Calculated properties

SnAgLi2 in F-43m, cubic by DFT-LDA => near-Fermi-level density of states (DOS, window half-width ≈ 0.2 eV) 0.251 states/eV per atom, mean Fermi speed 10.46 10⁵ m/s
In3Pd4Mg in Im-3m, cubic by r²SCAN, for the best-conducting or the mean polarisation => lowest plasmon resonance energy (max-conductivity or avg. polarization) 11.61 eV
OsRh2NaO6 in C2/m, monoclinic by r²SCAN => mass density 6.42 g cm⁻³, energy of cohesion 4.81 eV atom⁻¹
TaTiB4 in P6/mmm, hexagonal by r²SCAN => ρ_ph(300 K) along the best-conducting direction (r2SCAN) 5.53 μΩ-cm, resistivity ratio of the least conductive to the most conductive direction at the r2SCAN level 1.03, ρ_ph(77 K) from Ziman's formula with r2SCAN 0.37 μΩ-cm, temperature coefficient of the phonon-limited resistivity at 300 K in r2SCAN 0.50 % per K, Drude momentum relaxation time at T = 300 K calculated with r²SCAN 17.4 fs, plasma energy ħω_p (r2SCAN) 7.10 eV
CdBeSSe in P3m1, trigonal, biaxially strained by -3.6% in the (0001) plane, cell otherwise fixed by GGA-PBEsol => energy relative to the unstrained structure 23.97 meV/atom, average in-plane normal stress (+ tensile, − compressive) -5.378 GPa
rhombohedral TiBaO3 in R3m, rhombohedral by r²SCAN with independent particles and HSE06's gap => independent-particle electronic dielectric constant 4.87, Abbe coefficient 22.9, spread of the absorption onset energy E_onset between polarisations 0.01 eV, absorption coefficient at 589 nm 0.00 per μm; vs experiment: TiBaO3 (tetragonal perovskite, P4mm): electronic permittivity 5.3 (single crystal, ellipsometry)
CsIO3 in Pmn21 by r²SCAN+rVV10 => mass density 5.19 g cm⁻³, energy relative to the most stable decomposition products -88 meV/atom, energy of cohesion 3.25 eV atom⁻¹; vs experiment: CsIO3 (phase not stated): density 4.85 g/cm³ (298 K)
Al2GaAs2Sb in I-4m2, tetragonal by PET-OMat-S (machine-learned potential) => bulk modulus B_0 57 GPa
AlWB in Cmcm, orthorhombic by r²SCAN => mass density 10.64 g cm⁻³, energy relative to the most stable decomposition products -20 meV/atom, energy of cohesion 6.24 eV atom⁻¹, density of states at the Fermi level 0.19 per eV per atom
MnSe in P-3m1, trigonal, neutral V_Se defect, 36-atom supercell, Se-rich conditions by GGA-PBEsol => formation energy E_f 3.14 eV
Re3FeTi4 in Im-3m, cubic by GGA-PBEsol => heat of formation -0.40 eV atom⁻¹
Li3SrMnN3 in R-3 by r²SCAN => mass density 3.67 g cm⁻³, energy relative to the most stable decomposition products -21 meV/atom, energy of cohesion 3.78 eV atom⁻¹
Nb5Ba2O8N in P4/mmm, tetragonal by r²SCAN => mass density 6.84 g cm⁻³, energy of cohesion 6.64 eV atom⁻¹, density of states at the Fermi level 0.244 per eV per atom
CuAl2-type RhZr2 by r²SCAN+rVV10 => mean absorption cross section per unit volume of a small sphere in water at wavelengths from 700 to 1350 nm 4.4 μm² per μm³, mean absorption cross section per unit volume of a small sphere in water at wavelengths from 400 to 700 nm 13.9 μm² per μm³
NbTaPdS6 in Cm, monoclinic, sheet, 1L by DFT-LDA => cleavage energy E_cl 0.32 J m⁻²
Sn2PbSSe2 in P3m1, trigonal, Bi_Sn defect (next to 3 S and 3 Se), 12.5% Bi substitution by GGA-PBEsol => computed energy separation between the highest filled and lowest empty states 0.000 eV
rock-salt TiC in Fm-3m, cubic, +2.25% shear deformation between [110] and [001] by GFN1-xTB (tight binding) => energy relative to the unstrained structure 2.155 meV/atom, σ_shear 3.117 GPa
Be4ZnSe5 in Imm2, orthorhombic, temperature: 300, bands: hse06, carriers: holes, doping: 19 by derived from HSE06 and from r²SCAN's bands fitted to HSE06's (with spin-orbit coupling) => computed band gap with SOC 3.25 eV
MoSrO3 in C2/m, monoclinic by r²SCAN+U => cell volume per atom 12.8 Å³/atom
V7K4SbO20 in Pc, monoclinic by r²SCAN+U (remark: the magnetic order is undecided) => magnetic moment 0.06 μB per atom
Ni4CoLa in Cmmm, orthorhombic by r²SCAN => cell volume per atom 14.2 Å³/atom
Ga3P2N in Cmc21 by vdW-DF-cx => electron band mass 0.13 m_0
V2Si2O9 in Cm, neutral O vacancy by r²SCAN => vacancy-induced change in total magnetic moment 2 μ_B
Ta3MnO5 in P-1, triclinic by r²SCAN+U => heat of formation -2.43 eV atom⁻¹
CsNiO2 in Cmce by r²SCAN => mass density 4.94 g cm⁻³, energy of cohesion 4.01 eV atom⁻¹
U3AsP3 in R3c by r²SCAN => mass density 9.94 g cm⁻³, energy relative to the most stable decomposition products -7 meV/atom, energy of cohesion 5.39 eV atom⁻¹, density of states at the Fermi level 0.38 per eV per atom
CoLaPO in P4/nmm, tetragonal, double counting: fixed, kelvin: 600 by PBEsol+DMFT at 600 K with a fixed double counting, paramagnetic => DMFT bandgap E_g in the PM phase 0.0 eV, DMFT mass enhancement 1/Z 1.5, DMFT-calculated electronic heat capacity coefficient per f.u. 7.5 mJ/(mol K²), maximum persistent local magnetic moment along one axis in the paramagnetic state (DMFT) 0.3 μ_B, maximum DMFT instantaneous local moment √⟨m_z²⟩ 1.41 μ_B; vs experiment: CoLaPO (P4/nmm): band gap 0 eV (metallic, no gap)
Hf2Ge in I4/mcm, tetragonal, under biaxial strain of -2.4% in the (001) plane by BLYP => energy relative to the unstrained structure 19.12 meV/atom, average in-plane normal stress (+ tensile, − compressive) -6.159 GPa
AlB2N3 in I-4m2, tetragonal, under biaxial strain of -1% in the (100) plane by DFT-LDA => computed smallest direct gap 3.343 eV
WGeSi in I4mm, tetragonal, at 3 GPa by r²SCAN => lowest zone-center optical phonon frequency (negative if imaginary) 190.4 cm-1
CrB-type NbB in Cmcm by r²SCAN+rVV10, from the Fermi surface => ⟨ω_p⟩ 4.94 eV
LaNiIn4 in Cmcm by GGA-PBE => cell volume per atom 23.6 Å³/atom; vs experiment: volume 22.78 Å³/atom (diffraction)